Calculated properties

## Ru2ZnO6 (P321)
r2SCAN results
remark: may be too low, without LO-TO splitting
maximum phonon frequency: 717 cm-1

## americium dioxide (I41/amd)
PBEsol results
volume per atom: 16.6 Å3/atom
lab value: AmO2 (Fm-3m): volume 12.95 Å³/atom (diffraction)

## V2ZrSrO8 (P-3m1), positive charge carriers (holes)
HSE06+SOC results
thermoelectric power at 900 K and a carrier density of 1e+18 cm⁻³: 781 uV/K
thermoelectric power at 900 K and a carrier density of 1e+19 cm⁻³: 583 uV/K
thermoelectric power at 900 K and a carrier density of 1e+20 cm⁻³: 387 uV/K
thermoelectric power at 900 K and a carrier density of 1e+21 cm⁻³: 206 uV/K

## SnInCuO4 (Imma)
PBEsol results
volume per atom: 12.9 Å3/atom

## GaRhNiLa (R3m)
r2SCAN results
zz component of the La electric-field-gradient tensor in its principal axis system: -13.9 ×10²¹ V/m²
quadrupole asymmetry parameter for lanthanum: 0.00
magnitude of the La quadrupole coupling constant: 69.4 MHz
highest-frequency La NQR line: 14.9 MHz
zz component of the Ni electric-field-gradient tensor in its principal axis system: 4.72 ×10²¹ V/m²
quadrupole asymmetry parameter for nickel: 0.00

## ordered Hf0.5Ti0.5Cu2 (Cmmm)
r2SCAN results
remark: metallic, and in good metals electrons carry most of the heat
B/G: 3.94
longitudinal sound velocity: 4.58 km s⁻¹
speed of sound (transverse waves): 2.00 km s⁻¹
average acoustic velocity: 2.25 km s⁻¹
Debye temperature: 278 K
κph,min: 0.82 W/m-K

## V2RhSe4 (C2/m)
r2SCAN results
elastic constant C44: 52.3 GPa
elastic constant C55: 41.0 GPa
elastic constant C66: 47.6 GPa
elastic constant C15: -13.5 GPa
elastic constant C25: 5.6 GPa
elastic constant C35: 10.2 GPa

## TiTaPt2 (P4/mmm)
r2SCAN results
L* (CIELAB colour): 81
CIELAB a*: 0.00
color parameter b*: 8
C* (CIELAB color): 8

## NiBi12O20 (C2)
r2SCAN+U results
magnetisation μ0M: 0.088 T

## ordered ZnS0.6Se0.4(010) surface (Imm2), 9.7 Å slab
PBEsol results
valence band maximum below the vacuum level: 5.71 eV

## ZrSeS (P3m1)
r2SCAN+rVV10 results
effective mass of electrons: 0.68 m₀

## AgRh4Hf3 (R-3m)
r2SCAN results
Im ε_inter at ħω = 0.5 eV: 44
Im ε_inter at ħω = 0.75 eV: 29
Im ε_inter at ħω = 1 eV: 23
Im ε_inter at ħω = 1.25 eV: 24
Im ε_inter at ħω = 1.5 eV: 19
Im ε_inter at ħω = 2 eV: 13